Computed values

formula & space group & functional & band gap by QSGW with the vertex [eV] & least direct gap by QSGW with the vertex [eV] & measured \\
\hline
Ca2HfO4 & Pbam & QSGW with the vertex & 7.20 & 7.20 & - \\
ZnMgSeS & No. 156 & QSGW with the vertex & 3.76 & 3.76 & - \\
MoSe2 & R3m & QSGW with the vertex & 1.05 & 1.94 & MoSe2 (P63/mmc): smallest direct gap = 1.57 eV (300 K, A exciton transition energy, exciton binding not added); MoSe2 (R3m): optical gap = 1.54 eV (nanostructure, 1 layer, photoluminescence) \\
ordered Sb₂Te₀.₅Se₂.₅ & No. 10 & QSGW with the vertex & 0.60 & 0.60 & - \\